Calculated properties

According to G0W0 from r²SCAN, Ga8SiO14 (space group Pmc21) (atoms: as cut) has a computed G0W0 band gap of 5.03 eV.
At the G0W0 from r²SCAN level, Bi4GeTe7 (space group P-3m1) shows a computed G0W0 band gap of 1.05 eV. As measured, Bi4GeTe7 (P-3m1) has a band gap of 0.17 eV (layered, alternating Bi2Te3 quintuple and GeBi2Te4 septuple layers, PbBi4Te7 type, single crystal, 23 K, ARPES).